Simulation summary

quartz (SiO2) (space group P3_221, #154), C-vacancy pair (CSi–VO) | HSE06 (remark: some electrons of C_Si–v_O(-3) may be the host's own; C_Si–v_O(-3) may not be converged; some electrons of C_Si(-2) may be the host's own; the host may rearrange around C_Si(-2)) | association energy (positive if bound) for Fermi level at the conduction band minimum 1.63 eV
CaTi2O5 (space group Pbam, #55), Al substituting for Ti (AlTi) | derived from HSE06, and from the study of a defect (r²SCAN, against HSE06's band edges) | energy separation between the dopant's acceptor level and the closer band edge 1.30 eV
SrPo (space group Fm-3m), temperature: 300 | Boltzmann equation in PET-MAD, on a structure that the potential relaxed and DFT didn't | wave-like tunneling fraction of κL at room temperature from the Boltzmann transport equation with a machine learning potential 1.00 % | fractional four-phonon scattering rate Γ4/Γ_tot of heat-carrying phonons at room temperature from the Boltzmann transport equation (BTE) using an ML interatomic potential 14.0 % | mean free path above which phonons carry half of the heat at room temperature (Boltzmann transport, machine-learned potential) 27.1 nm | lattice thermal conductivity κa at room temperature (Boltzmann transport, ML potential) 6.02 W/m·K | κ_lat along the b axis at room temperature from the phonon Boltzmann equation with a machine-learned potential 6.02 W/m·K | κL,c(300 K) from MLIP + phonon BTE 6.02 W/m·K
CuAlO(AsO4) (space group Pnma) | r²SCAN+U | net spin moment 0.00 Bohr magnetons per atom
rock-salt MgO | HSE06+D3 | bulk modulus 181 GPa [measured: bulk modulus = 162 GPa (300 K)]
orthorhombic Co2Si | r2SCAN | volume 10.4 Å³/atom [measured: volume = 10.89 Å³/atom (diffraction)]
AgAlO2 (space group P63/mmc) | PET-OMat-S (machine-learned potential) | volume 11.4 Å³/atom [measured: volume = 11.09 Å³/atom (diffraction)]
Cs3ZnH5 (space group I4/mcm), H vacancy, site 4c at 0 0 0 | DD-RSH-CAM (remark: further charges may be stable) | trap level Et − Ev (+/0) 3.11 eV | trap depth Ec − Et (+/0) 2.00 eV | trap level Et − Ev (0/−) 5.08 eV | trap depth Ec − Et (0/−) 0.02 eV
Y3Ru2Cd (space group P4/mmm) | PBEsol | volume 21.0 Å³/atom
MnInTaO6 (space group P4_2nm, #102) | r²SCAN+U shifted to the HSE06 gap | index of refraction at 589 nm for light polarized perpendicular to the c-axis 2.40 | index of refraction for c-polarized light (589 nm) 2.48
C10H10O4 (space group P-1, #2) | r²SCAN+rVV10 | CBM effective mass 3.90 m_e
Cs2MgI2Cl2 (space group I4/mmm, #139), uniaxial ε_[100] = -2.25%, ε⊥ = 0 | r2SCAN (remark: without LO-TO splitting) | maximum zone-center phonon frequency (no LO-TO splitting) 209 cm^-1
Rn (space group Fm-3m, #225), face-centered cubic starting structure | r²SCAN+D3(BJ) | shear modulus (VRH average) 1.96 GPa | Young's modulus E in the Hill approximation 4.90 GPa | elastic constant C11 4.80 GPa | elastic constant C12 2.50 GPa | elastic constant C44 2.79 GPa
Sc4ZrO4 (space group I4/m, #87) | r2SCAN | E_form -2.76 eV per atom
NiV2S6 (space group C2/m) | r²SCAN+rVV10 | lightness in the CIE L*a*b* color space 69 | CIE a* 2 | CIELAB b* 1 | C* value in CIELAB color space 3
Ag2GaGeSe4 (space group I-4, #82) | r²SCAN+rVV10 | electric field gradient Vzz at Ga 0.37 ×10²¹ V/m² | EFG asymmetry parameter η at the Ga site 0.00 | abs(CQ) for Ga 1.52 MHz | frequency of the uppermost Ga NQR line 0.759 MHz | electric field gradient Vzz at Ge -0.45 ×10²¹ V/m² | EFG asymmetry parameter η at the Ge site 0.00
AgCu2Sn (space group Ama2, #40) | PBEsol | electrical resistivity at 300 K 9.4 micro-ohm cm
In2P3N7 (space group P-42_1m, #113) | r2SCAN | net spin moment 0.00 Bohr magnetons per atom
Y3SbSe2 (space group Immm), 121Sb Mössbauer spectrum | r²SCAN+rVV10 | Sb isomer shift δ (vs. InSb) 1.75 mm/s | Sb Mössbauer quadrupole coupling constant e²qQ -0.63 mm/s | electric field gradient Vzz at Sb 1.43 ×10²¹ V/m² | EFG asymmetry parameter η at the Sb site 0.02
Ti3TlN (space group Pm-3m) | r2SCAN | electric field gradient Vzz at Ti -9.28 ×10²¹ V/m² | EFG asymmetry parameter η at the Ti site 0.00 | abs(CQ) for Ti 55.4 MHz | frequency of the uppermost Ti NQR line 11.9 MHz | electric field gradient Vzz at Tl -0.96 ×10²¹ V/m² | EFG asymmetry parameter η at the Tl site 0.00
Cs2TlSb3As4 (space group P212121), (210) surface | r²SCAN+rVV10 (remark: perhaps lowered by a distortion) | surface energy per unit area 0.25 J/m2
ZrBrCl, neutral Zr vacancy in a sheet, 36-atom cell | PBEsol | total spin moment per cell 2 μB | largest local magnetic moment (spin contribution) 0.280 μB
Mo3Te2Se2S2 (0001) surface (space group P3m1, #156), terminated by Te over Mo, Te and S | r²SCAN+rVV10 | WF 4.60 eV
Sr2Ca2P2O (space group I4/mmm, #139) | r²SCAN shifted to the HSE06 gap | index of refraction at 589 nm for light polarized perpendicular to the c-axis 2.90 | index of refraction for c-polarized light (589 nm) 2.71